DFT results

DFT-r2SCAN run on NbRuRhCu (Pmmm) finished: nearest neighbours (Nb–Ru) = 2.65 Å, nearest neighbours (Rh–Cu) = 2.65 Å
DFT-r2SCAN run on Hf₄SnSb₇ (Pm) finished: energy of formation = -0.4 eV/atom
DFT-r2SCAN run on NbPd14Al (P4/mmm), neutral O interstitial, 32-atom cell, from the pure elements finished: defect formation energy = -0.3 eV
DFT-r2SCAN run on MgZrTe₂ (P6₃/mmc), at p = 1 GPa finished: mean electron mass = 0.63 m_e
r²SCAN+U run on CaV(AsO₄)₂ (C2/m) finished: elastic constant (C46) = -12.2 GPa
r²SCAN+rVV10 run on SrCe₅P₆ (C2/m) finished: nearest neighbours (Ce–P) = 2.87 Å, nearest neighbours (Sr–P) = 3.06 Å
DFT-r2SCAN run on LiCmTiO₄ (P4/nmm) finished: mean Bader charge (Li) = 0.90 e, mean Bader charge (Cm) = 2.10 e, mean Bader charge (Ti) = 2.31 e, mean Bader charge (O) = -1.33 e
r²SCAN+D4 run on ordered Cs₀.₅K₀.₅H (R3m) finished: static permittivity = 7
DFT (LDA) run on Sr₄ZrPb₃O₁₂ (P1̄), (010)-plane biaxial strain: +1.6% finished: calculated smallest direct gap = 1.253 eV
DFT-r2SCAN run on ordered GeTe₀.₅Se₀.₅ (R3̄m) finished: bulk modulus = 57 GPa; vs measured: GeTe0.5Se0.5 (alloy, R3m): bulk modulus = 43 GPa (synchrotron powder XRD in a diamond anvil cell)
r²SCAN+U run on pyr-FeF₃, neutral point defect v_{Fe} finished: change of the net moment by a vacancy = 3.34 μB
r²SCAN with HSE06 band edges run on CaMgSe2 (R-3m), interstitial Se finished: unpaired electrons (charge +2) = 0.00, unpaired electrons (charge +1) = 1, unpaired electrons (charge 0) = 0.00, unpaired electrons (charge -1) = 1, unpaired electrons (charge -2) = 0.00